compound; space group; lab value; method; bulk modulus B [GPa]
Al5P2As2Sb; I-4m2; -; GGA-PBEsol; 73
rhombohedral Bi2Te3; R-3m; bulk modulus 37.4 GPa (at room temperature); r²SCAN; 18